Computed values

r²SCAN run on cubic lanthanum yttrium oxide La3YO6 [Ia-3] finished: orientation-averaged linear expansion coefficient α(300 K) = 7.5 10⁻⁶/K, mean α_L (300–1000 K) = 8.4 10⁻⁶/K, direction-averaged linear thermal expansivity at 300 K from a full quasi-harmonic calculation = 7.8 10⁻⁶/K, average Gruneisen parameter at 300 K = 1.34, thermal pressure coefficient at 300 K = 2.7 MPa/K, volumetric expansion from zero-point vibrations relative to the static lattice = 0.54 % of volume
HSE06 run on orthorhombic strontium scandium silver telluride SrScAgTe3 [Cmcm] finished: wavenumber of the lowest-lying optical phonon at the Brillouin zone centre (negative if imaginary) = 38.32 1/cm
GGA-PBEsol run on rhombohedral scandium gallium aluminum nitride Sc3Ga2Al2N7 [R3m] finished: average volume per atom = 9.8 Å³/atom
r2SCAN+U+rVV10 run on rhombohedral CrCl3 finished: Cr 3d orbital occupancy per atom = 4.5, band center ε_3d − E_VBM of occupied Cr states = -2.22 eV, Cl 3p orbital occupancy per atom = 5.4, band center ε_3p − E_VBM of occupied Cl states = -2.27 eV
r²SCAN run on D023 Cu3Zn [I4/mmm] finished: optical reflectivity R at 450 nm = 51 %, optical reflectivity R at 550 nm = 78 %, optical reflectivity R at 633 nm = 91 %, optical reflectivity R at 650 nm = 93 %
r²SCAN run on Ca5Ag2 [C2/c] finished: ω_p = 3.17 eV, Fermi velocity v_F (rms) = 3.98 ×10⁵ m/s, λ × ρ_0 = 20.8 ×10⁻¹⁶ Ω m², lowest free-carrier plasma energy = 3.05 eV, maximum Drude plasma frequency = 3.31 eV, ρλ along the most favorable axis = 19.3 ×10⁻¹⁶ Ω m²
r²SCAN run on RbO3Cl [P21/m] finished: average volume per atom = 19.0 Å³/atom [experiment: RbO3Cl (R3m): volume = 17.51 Å³/atom (diffraction)]
r²SCAN run on CrRh2Pt [P4/mmm] finished: calculated SOC-corrected band gap = 0.00 eV
r²SCAN run on rhombohedral LuHCl [R-3m] finished: high-energy cut-off of the phonon spectrum = 150 meV
r²SCAN run on tetragonal intermetallic Mn5ZnGa4 [P4/mmm] finished: stiffness matrix element C11 = 162 GPa, stiffness matrix element C12 = 39.7 GPa, stiffness matrix element C13 = 74.4 GPa, stiffness matrix element C33 = 125 GPa, stiffness matrix element C44 = 81.8 GPa, stiffness matrix element C66 = 65.2 GPa
r2SCAN+rVV10 run on rhombohedral rubidium neptunium plutonium sulfide Rb4Np3PuS8 [R-3m] finished: Pu 5f orbital occupancy per atom = 5.3, band center ε_5f − E_VBM of occupied Pu states = -0.86 eV, S 3p orbital occupancy per atom = 4.8, band center ε_3p − E_VBM of occupied S states = -3.10 eV
r²SCAN run on trigonal cobalt gold aluminum oxide CoAu2AlO4 [P-3m1] finished: average volume per atom = 11.0 Å³/atom